With r²SCAN with HSE06 band edges, we obtain for the O vacancy (VO) in pyrope (Mg3Al2Si3O12) (in the growth that favours it most) (remark: further charges may be stable) a formation energy ΔE_f with the Fermi level at the center of the bandgap of 1.07 eV.

With r²SCAN, we obtain for BaNi2Sb2 (space group I4/mmm) a theoretical band gap of 0.00 eV.

Calculations on Al2 In1 P3 (space group Cc) with r²SCAN yield a K/μ of 1.83, a longitudinal acoustic velocity of 6.61 km s⁻¹, a transverse speed of sound of 3.72 km s⁻¹, an average sound velocity of 4.13 km s⁻¹, a Debye temperature θ_D of 439 K and an amorphous limit of the lattice thermal conductivity of 0.99 W/m·K.

Calculations on Ag1 O8 V3 (space group P21/m) with HSE06 yield a theoretical band gap of 2.07 eV.

Calculations on Co2 Cr1 Pd6 (space group Fmmm) with r²SCAN + spin-orbit coupling yield a MAE per unit volume of 0.71 MJ/m³, a magnetocrystalline anisotropy energy of 0.19 meV per magnetic atom and a spin-only saturation magnetization μ₀M_s of 0.16 T.

With r²SCAN+U, we obtain for Ba3 Cr2 O9 Ta1 (space group Ama2) a mean atomic volume of 13.3 A^3/atom.

Calculations on stannite Cu2CdSnSe4 (space group I-42m) with MS-B86bl yield a mean atomic volume of 24.9 A^3/atom. When it is measured, the volume is 24.26 Å³/atom (diffraction).

Calculations on Fe2 O6 W1 (space group Pbcn) with r²SCAN+U yield a root mean square displacement (RMSD) of Fe along the crystallographic a axis at 298 K of 0.070 Å, a root-mean-square displacement of iron atoms along b at 298 K of 0.070 Å, a square root of the c-axis mean-square displacement (MSD) of Fe at 298 K of 0.064 Å, a root mean square displacement (RMSD) of W along the crystallographic a axis at 298 K of 0.058 Å, a root-mean-square displacement of tungsten atoms along b at 298 K of 0.058 Å and a square root of the c-axis mean-square displacement (MSD) of W at 298 K of 0.054 Å.

With r²SCAN, we obtain for K2 O3 Pb2 (space group I213) a shear modulus G of 15.4 GPa, a Young's modulus of elasticity of 38.2 GPa, a Poisson's ratio (μ) of 0.24, a density ρ of 5.95 g/cm^3, a bulk modulus of 24.5 GPa and a universal anisotropy index A^U of 0.01. In experiments on it, the density is 5.98 g/cm³ (cubic).

With r²SCAN+rVV10 with HSE06 band edges, we obtain for cubic K2Se(110) grown on cubic BaZrO3(110) a valence band lineup (film measured from the substrate) of 1.26 eV and a conduction band lineup (film measured from the substrate) of -0.455 eV.

With r²SCAN+rVV10, we obtain for Sc1 Te2 Y1 (space group R-3m) a lightness (L*) of 52, an a* value of 32, a CIELAB yellow-blue coordinate b* of 9 and a CIELAB chroma C* of 33.

Calculations on Ca1 S3 Sn1 (space group P21/c) with r²SCAN+rVV10 yield a Sn 5s electron count per atom (filled states) of 1.2, an occupied Sn 5s band center relative to the valence band maximum of -8.25 eV, a Sn 5p electron count per atom (filled states) of 2.0, a S 3p electron count per atom (filled states) of 4.9 and an occupied S 3p band center relative to the valence band maximum of -1.96 eV.